Computed values

Formula; Space group; Case; Theory; Remark; Result; measured
bixbyite scandium oxide; -; Cu hopping between interstitial positions, 2+ charge state, unpaired electrons: 1; RPA+ on r2SCAN's orbitals; this method missed its lab check; migration energy E_m for 3D transport 0.76 eV; -
ZnIrF6; P-31c, No. 163; -; r²SCAN; -; effective mass of holes in the a–b plane 13 m0; -
ordered MgSe0.5S0.5; P3m1, No. 156; Mn_Mg defect, 1b site (1/3, 2/3, 0.48), under the growth conditions most favorable for the defect; r2SCAN with HSE06 band edges; -; E_form at the VBM (q = -1) 4.55 eV; -
cerium diantimonide (CeSb2); Cmce, No. 64; (111)-oriented surface, terminated by Sb over Ce and Ce; r2SCAN+rVV10; -; direction-averaged surface stress (tensile positive) 0.9 N/m; -
SrPd4Ga8; I4/mmm, No. 139; -; r²SCAN; -; V/N 16.7 Å^3/atom; -
α-SrTa2O6(001)/cubic Si(110) stack; -; -; r2SCAN+rVV10; -; "work per unit area to separate the interface into two free surfaces 1.34 J/m²; smallest cross-interface atomic separation 1.75 Å; interfacial dipole -1.99 eV"; -
CaCr2O6; C2/m, No. 12; -; r2SCAN+U; -; "ΔE_hull 123 meV atom⁻¹; theoretical density 3.13 g/cm^3"; -
K3OBr; P4/mbm, No. 127; -; r2SCAN+rVV10; -; "first-neighbor distance r(K–O) 2.58 Å; first-neighbor distance r(K–Br) 3.47 Å"; -
PtAu5; Cmmm, No. 65; ε_biax = -3.6% in the (100) plane; HSE; -; lowest Γ-point phonon frequency excluding acoustic modes (imaginary reported as negative) 63.62 cm⁻¹; -
Al2SiO5; Pnnm; O vacancy, site 4g at 0.08 0.14 0; r2SCAN with HSE06 band edges; further charges may be stable; "(+2/0) level relative to the valence band maximum 3.39 eV; (+2/0) level's depth below the conduction band minimum 3.43 eV"; -
NaYSn2O6; P4/mmm; -; r2SCAN+rVV10; -; electron effective mass 0.26 m0; -
HfRh4Zn2In; P4/mmm, No. 123; -; r²SCAN; -; resistivity ρ at 300 K 7.5 μΩ cm; -
CdZnSi2As4; I-4; -; GGA-PBEsol; -; "calculated largest energy gap near the Fermi level 0.834 eV; calculated E_LUMO − E_HOMO 0.834 eV"; -
La2NiO4; Cmce; -; HSE; doubtful: the run may have ended in a false, metastable or unconverged electronic or spin state; maximum spin magnetic moment on a single atom 0.491 μB; ordered moment 1.7 μB (for Ni, roughly, by neutron diffraction)
K2Cd(SeO3)2; R-3m, No. 166; F_O defect, in the growth regime where the defect forms most readily; r2SCAN with HSE06 band edges; -; "E_form at the VBM (q = +1) -1.12 eV; E_form at the VBM (q = 0) 1.35 eV; E_form at the VBM (q = -1) 4.73 eV"; -
MgSc2O4; Fd-3m, No. 227; holes in the valence band; r2SCAN+SOC; -; "thermoelectric power (TEP) at 600 K with doping of 1e+18 per cubic centimetre 839 uV/K; thermoelectric power (TEP) at 600 K with doping of 1e+19 per cubic centimetre 641 uV/K; thermoelectric power (TEP) at 600 K with doping of 1e+20 per cubic centimetre 443 uV/K; thermoelectric power (TEP) at 600 K with doping of 1e+21 per cubic centimetre 251 uV/K"; -